BaMnF4 in Cmc21 was studied in HSE06, where its theoretical band gap equals 5.26 eV.
Cs2GeTe4 in P21/c was studied in HSEsol, where its net magnetic moment μ equals 0.00 Bohr magnetons per atom.
RhAuBi3 in P21/c, #14 was studied in r2SCAN+rVV10, where its minimum Rh–Bi interatomic distance equals 2.70 Å and its minimum Au–Bi interatomic distance equals 2.81 Å.
Be4SO7 in F-43m, #216 was studied in r2SCAN, where its mass per unit volume equals 3.175 g/cc, its mean distance to the closest neighbouring atom equals 1.594 Å, its a-axis length equals 7.222 Å and its average S-site bond length (6 nearest neighbors) equals 1.699 Å.
Within r2SCAN+rVV10 shifted to the HSE06 gap, C15H9F5N2O in P-1 is found to have a long-wavelength limit of the optical refractive index n∞ of 1.96, a high-frequency relative permittivity of 3.83, a real refractive index (589 nm) of 2.19, a Δn(λ → ∞) of 0.953, a birefringence (λ = 589 nm) of 1.408 and a direct absorption onset at α = 1 μm⁻¹ of 2.94 eV.
amorphous Al2O3-ZrO2 (molar ratio 66.7:33.3) was studied in r2SCAN+rVV10 (remark: a learned potential made the glass), where its mass density ρm equals 3.781 g/cc, its elastic modulus equals 148.882 GPa, its mean cationic coordination number ⟨CN⟩ equals 5.022, its mean bond distance equals 1.892 Å and its energy of formation from the elements equals -3.315 eV atom⁻¹.
Within r2SCAN, Y2IrP in Amm2, #38 is found to have an unscreened plasma energy of the conduction electrons of 2.57 eV, a lowest bare plasma energy over all polarisations of 1.25 eV, an energy of the lowest-lying plasmon of 15.15 eV, a solar absorptivity of the opaque material of 50 %, a T_lum (film thickness 10 nm) of 22 % and a spectral width of the hyperbolic regime of 0.02 eV.
In3GaO6 in Cmc21 was studied in r2SCAN + spin-orbit coupling (remark: The undoped crystal's own electrons and holes change the coefficient by 10 μV/K or more up to 10¹⁸ per cm³ at 900 K, and the second set's often at heavier doping and lower temperature too. Those values hang on the gap, and on giving electrons and holes the same relaxation time. r2SCAN usually makes a gap too narrow. HSE06 gives these bands a gap of 2.24 eV), where its intrinsic σ/τ at 900 K equals 0.0032 ×10¹⁸ per Ω m s.
Within r2SCAN+rVV10, K3Ce3NpS8 in R-3m is found to have a cerium site moment of 0.97 μB and a neptunium site moment of 3.00 μB.
La3Ge6N11 in P4bm, #100 was studied in HSE06, where its high-frequency relative permittivity equals 5.22, its RI equals 2.28, its birefringence Δn equals 0.045, its below-bandgap Fresnel reflectance equals 0.153 and its electronic dipole polarizability equals 39.6 Å³ per formula unit.
Within r2SCAN+SOC, YZn5 in F-43m, #216 is found to have an electronic DOS in a window of about ±0.2 eV centered on the Fermi energy of 0.368 states/eV per atom.
Tl2Mn2TiS6 in C2/m was studied in r2SCAN, where its Mn-site μ_spin magnitude (incl. SOC) equals 3.75 μB, its Ti-site μ_spin magnitude (incl. SOC) equals 0.21 μB and its total spin moment (SOC included) equals 7.99 μB per formula unit.
The (111) surface of YbPb3 in Pm-3m (8.3 Å film) was studied in PET-OMat-S (machine-learned potential), where its γ_surf equals 0.33 J m⁻².
Within r2SCAN, Ba2MnTiS6 in R-3m, #166 is found to have a net magnetic moment μ of 0.00 Bohr magnetons per atom.
KCu2F8 in I422, #97 was studied in r2SCAN, where its 3p-projected electron count per K site in the occupied bands equals 6.0, its centroid of the occupied K 3p PDOS (EF = 0) equals -9.07 eV, its 3d-projected electron count per Cu site in the occupied bands equals 8.7, its centroid of the occupied Cu 3d PDOS (EF = 0) equals -2.67 eV, its 2p-projected electron count per F site in the occupied bands equals 5.5 and its centroid of the occupied F 2p PDOS (EF = 0) equals -1.83 eV.
Within r2SCAN, MgPd2Sn in P4/mmm, #123 is found to have an ε2 at 3 eV excluding the intraband (Drude) term of 8.4 and an ε2 at 5 eV excluding the intraband (Drude) term of 6.8.
Within r2SCAN+rVV10, K2MnHf2Se6 in C2/m, #12 is found to have an average QTAIM charge of K of 0.81 e, an average QTAIM charge of Mn of 1.20 e, an average QTAIM charge of Hf of 2.13 e and an average QTAIM charge of Se of -1.18 e.
MnRuBe4 in F-43m, #216 was studied in r2SCAN, where its average QTAIM charge of Mn equals 0.40 e, its average QTAIM charge of Ru equals -2.66 e and its average QTAIM charge of Be equals 1.38 e.
Within r2SCAN, BaPt2Al9 in I41/amd, #141 is found to have an unscreened plasma energy of the conduction electrons of 3.33 eV, a lowest bare plasma energy over all polarisations of 2.37 eV, an energy of the lowest-lying plasmon of 15.53 eV, a localised surface plasmon Q factor (−ε1/ε2) for 633 nm light of 0.19, a solar absorptivity of the opaque material of 34 % and a T_lum (film thickness 10 nm) of 17 %.
FeSc2SnO6 in P1, #1 was studied in r2SCAN+U, where its me* at 17° from [011] equals 0.52 m0, its me* at 26° from [110] equals 0.55 m0 and its me* at 20° from [101] equals 0.58 m0.
Measurements on Cu3SbSe4 (I-42m) find a formation enthalpy of -178.6 kJ/mol (powder, 298 K, EMF). Within rVV10, Cu3SbSe4 in I-42m, #121 is found to have a ΔHf of -0.15 eV atom⁻¹.
Within r2SCAN, ε-Ag3Sn (300 K) (remark: metallic, and in good metals electrons carry most of the heat; the lattice part leaves out scattering by electrons, so may be too high) is found to have a κel at 300 K from the Wiedemann–Franz relation of 76 W m-1 K-1, a κL along a of 1.4 W m-1 K-1, a κL along b of 1.0 W m-1 K-1 and a κ_lat (c axis) of 0.92 W m-1 K-1.
Within PBEsol, Sc2NbZn in P4/mmm, #123 ((100) in-plane biaxial strain of -3.6%) is found to have a softest optical mode frequency at q = 0 (negative if unstable) of 117.3 1/cm.
Zr6MoIn in R-3, #148 was studied in r2SCAN, where its 5p-projected electron count per In site in the occupied bands equals 2.6 and its centroid of the occupied In 5p PDOS (EF = 0) equals -2.22 eV.